Laboratory data

| compound | cell volume V [Å³], measured |
|---|---|
| NaAuF4 (I4/mcm, Z = 4, diffraction) | 334 |
| CuRhO2 (R-3m, hexagonal axes, Z = 3, diffraction) | 141 |
| ErAl3 (Pm-3m, Z = 1, 295 K, powder X-ray diffraction) | 75 |
| ZnS (cubic, F-43m, Z = 4) | 158 |
| PdH (Fm-3m, Z = 4) | 68 |
| TiRu (B2, Pm-3m, 2 atoms per cell) | 29 |
| C17H13 (P-1, 60 atoms per cell, 293 K, diffraction) | 628 |
| SiCl2 (C2/c, 72 atoms per cell, 293 K, diffraction) | 2180 |